Simulation summary

formula & space group & system & functional & remark & result & measured \\
\hline
monoclinic C$_6$H$_{12}$CaMnO$_{12}$(31$\bar{1}$) surface & C2/c & terminated by H (out of CH$_4$O) over H, HO (out of HO$_2$), half a plane of H$_2$O$_2$, O (out of HO$_2$), CH$_3$O (out of CH$_4$O) and O, from the bulk band edges & HSE06 hybrid DFT & - & valence band maximum below the vacuum level 5.9 eV & - \\
cubic CoGe & - & +1.5% biaxial strain in the (111) plane & optPBE-vdW & - & strain energy per atom 4.466 meV atom⁻¹; average in-plane stress (tensile positive) 3.769 GPa & - \\
cubic intermetallic ScRhCuZn & F$\bar{4}$3m & - & r2SCAN meta-GGA & - & 3d orbital population per Zn atom (occupied states) 10; Zn 3d-band center vs. E$_F$ (occupied states) -7.24 eV & - \\
Hg$_{0.375}$Cd$_{0.625}$Se$_{0.625}$Te$_{0.375}$/Hg$_{0.25}$Zn$_{0.0625}$Cd$_{0.6875}$Te heterostructure (substrate: CdTe(001)) & - & - & HSE06 + spin-orbit coupling & - & ΔE$_c$ (Hg$_{0.25}$Zn$_{0.0625}$Cd$_{0.6875}$Te relative to Hg$_{0.375}$Cd$_{0.625}$Se$_{0.625}$Te$_{0.375}$) 0.554 eV; ΔE$_v$ (Hg$_{0.375}$Cd$_{0.625}$Se$_{0.625}$Te$_{0.375}$ relative to Hg$_{0.25}$Zn$_{0.0625}$Cd$_{0.6875}$Te) -0.126 eV; computed band gap E$_g$ of Hg$_{0.375}$Cd$_{0.625}$Se$_{0.625}$Te$_{0.375}$ 0.393 eV; computed band gap E$_g$ of Hg$_{0.25}$Zn$_{0.0625}$Cd$_{0.6875}$Te 0.821 eV & - \\
Sc14HfTi & Amm2 & - & r2SCAN meta-GGA & - & 3d orbital population per Sc atom (occupied states) 1.9; Sc 3d-band center vs. E$_F$ (occupied states) -0.93 eV; 5d orbital population per Hf atom (occupied states) 3.2; Hf 5d-band center vs. E$_F$ (occupied states) -0.99 eV; 3d orbital population per Ti atom (occupied states) 2.8; Ti 3d-band center vs. E$_F$ (occupied states) -0.77 eV & - \\
rhombohedral Zr$_8$C$_3$ON$_4$ & R$\bar{3}$m & - & r2SCAN meta-GGA & metallic, and in good metals electrons carry most of the heat & B/G 1.48; longitudinal speed of sound 8.13 km/s; transverse sound velocity 4.84 km/s; average sound speed v$_{avg}$ 5.36 km/s; characteristic Debye temperature Θ 689 K; minimum lattice thermal conductivity 1.8 W/(m K) & - \\
triclinic vanadium oxide (V$_2$O$_5$) & P$\bar{1}$ & - & r2SCAN meta-GGA & - & formation enthalpy -2.4 eV/atom & V2O5 (Pmmn): formation enthalpy = -1551 kJ/mol (powder, 298 K, standard enthalpy quoted from the CRC Handbook) \\
hexagonal intermetallic ScPd$_5$ & P$\bar{6}$2m & - & r2SCAN meta-GGA & metallic, and in good metals electrons carry most of the heat & B/G 3.23; longitudinal speed of sound 4.77 km/s; transverse sound velocity 2.23 km/s; average sound speed v$_{avg}$ 2.51 km/s; characteristic Debye temperature Θ 300 K; minimum lattice thermal conductivity 0.83 W/(m K) & - \\